Computed values

Formula; Space group; Case; Theory; Computed band gap [eV]; observed
TlSb; C2/m; -; HSE06; 0.00; -
RuTa2; No. 12; +2.4% uniaxial strain along [100]; HSE06; 0.00; -
Ba6Mn2Na2O17Ta2; No. 164; -; HSE06; 3.38; -
BaF8Hg2Tc; No. 2; -; HSE06; 4.13; -
ordered GaP0.5As0.5; No. 156; -; GW (G0W0@PBE); 1.46; GaP0.5As0.5 (alloy, F-43m): band gap 2.0 eV (300 K)
strontium hexafluorotitanate; -; thin (110)-oriented layer, about 9 Å thick (on the ordered crystal's own axes); HISS; 6.26; -
Li2ZrF6; P-31m; (10-11) surface, 6.3 Å film; LDA; 6.66; -
GaSn2; C2/m; -; r2SCAN+D3(BJ)-ATM; 0.00; -
MoNb2ReSe8; No. 156; -; rev-vdW-DF2; 0.00; -
AlBCdO4; No. 82; -; HSE06; 4.85; -
ZrTi7Au2Ag2; I4mm; +1.5% biaxial strain in the (001) plane; LAK; 0.00; -
La2AuGa2; C2/m; -; r²SCAN; 0.00; -
C8H8S4; No. 14; -; HSE06; 2.64; -
BeRbTe3Y; No. 63; -; r2SCAN+rVV10; 1.61; -
In3PS3; No. 8; on the lattice of In3AsS3; r²SCAN; 0.83; -
In4Ga3AlAs8; P-4m2; -; HSE06; 0.86; -